First-principles data

SrMgIrGa [R3m] was studied in HSE12, where its V/N equals 23.7 A^3/atom. NiPt$_{2}$Te$_{3}$ [C2/m] was studied in DFT-r2SCAN, where its V/N equals 23.7 A^3/atom. Within DFT-r2SCAN, In$_{2}$HfO$_{5}$ [Pnma] is found to have a V/N of 12.8 A^3/atom. Within DFT-r2SCAN, Ag$_{2}$AsO$_{4}$ [Fddd] is found to have a V/N of 13.5 A^3/atom. Within DFT-r2SCAN, HfNbMo [I4mm] is found to have a V/N of 18.3 A^3/atom. MgZnGe$_{2}$As$_{4}$ [I$\bar{4}$] was studied in r2SCAN+rVV10, where its V/N equals 23.4 A^3/atom. CaIrCoSi2 [F222] (I-4m2 order) was studied in MACE-MPA-0 (machine-learned potential), where its V/N equals 16.0 A^3/atom. CsTlNbCl6 [C2/c] was studied in r2SCAN+rVV10, where its V/N equals 32.7 A^3/atom. Within MACE-MPA-0 (machine-learned potential), LaYO$_{3}$ [P3m1] is found to have a V/N of 15.3 A^3/atom. Within SevenNet-0 (machine-learned potential), HfVMo$_{2}$N$_{4}$ [P3m1] (-1% isotropic strain within the (0001) plane) is found to have a V/N of 10.2 A^3/atom. Within DFT-r2SCAN, CuPO$_{4}$ [Pnma] is found to have a V/N of 12.9 A^3/atom. anti-Ruddlesden–Popper Ca$_{4}$As$_{2}$O [I4/mmm] was studied in DFT-r2SCAN, where its V/N equals 22.7 A^3/atom. Within DFT-r2SCAN, La$_{3}$BiO$_{3}$ [C2/m] is found to have a V/N of 22.5 A^3/atom. Zn$_{2}$HfO$_{4}$ [Pbam] was studied in DFT-PBEsol, where its V/N equals 11.6 A^3/atom. Within r2SCAN+rVV10, (HXe)(BO) [R3m] is found to have a V/N of 24.1 A^3/atom. Within DFT-r2SCAN, Co$_{2}$Pd$_{8}$Pt [C2/m] is found to have a V/N of 14.4 A^3/atom. Within r2SCAN+D3(BJ), Zr$_{3}$S$_{5}$Se [P3m1] is found to have a V/N of 22.9 A^3/atom. Tl$_{3}$LaAc$_{2}$Te$_{6}$ [C2/m] was studied in r2SCAN+rVV10, where its V/N equals 38.9 A^3/atom. IrRhZnSi [F-43m] was studied in vdW-DF-C09, where its V/N equals 13.1 A^3/atom. Within DFT-HSE06, Zr$_{4}$V$_{3}$CrGe$_{4}$ [C2/m] (external pressure of 10 GPa) is found to have a V/N of 15.6 A^3/atom. Within r2SCAN+rVV10, CsCrP$_{2}$Se$_{6}$S [C2] is found to have a V/N of 27.7 A^3/atom. Ag$_{2}$ZnSiO$_{4}$ [Pc] (-0.8% isotropic strain within the (001) plane) was studied in DFT-PBEsol, where its V/N equals 12.7 A^3/atom. When unstrained Ag2ZnSiO4 (Pc) is measured, the volume is 12.98 Å³/atom (diffraction). Within DFT-r2SCAN, CuAl3P2Se2 [P-4m2] is found to have a V/N of 21.1 A^3/atom. Na6WP4 [P63mc] was studied in DFT-r2SCAN, where its V/N equals 23.4 A^3/atom. zircon-type LuPO4 [I41/amd] was studied in revPBE+D3, where its V/N equals 11.6 A^3/atom. When it is measured, the volume is 11.44 Å³/atom (298 K, diffraction). Within DFT-PBEsol, Mg$_{4}$ZnNi$_{3}$O$_{8}$ [P$\bar{6}$m2] (remark: doubtful) is found to have a V/N of 10.7 A^3/atom. InGeF$_{5}$ [Immm] was studied in DFT-r2SCAN, where its V/N equals 16.4 A^3/atom. Within r2SCAN+U, LaNiNpO6 [P-31c] is found to have a V/N of 14.3 A^3/atom. Cs$_{2}$Rb$_{3}$CuSb$_{2}$ [R$\bar{3}$m] was studied in r2SCAN+rVV10, where its V/N equals 40.2 A^3/atom. C2Br3N [P21/c] (at 1.5 GPa) was studied in rVV10, where its V/N equals 22.5 A^3/atom. Y$_{5}$Ni$_{2}$Br$_{2}$ [I4/mcm] was studied in DFT-r2SCAN, where its V/N equals 26.9 A^3/atom. HfMnPt$_{2}$ [P4/mmm] was studied in SCAN+rVV10, where its V/N equals 15.1 A^3/atom.